Computed values

Measurements on Pr2O3 (P-3m1) find a band gap of 3.9 eV (single crystal, optical absorption edge). According to rev-vdW-DF2, A-type Pr2O3 in P-3m1 (remark: 4f levels left out) has a theoretical energy gap of 3.73 eV.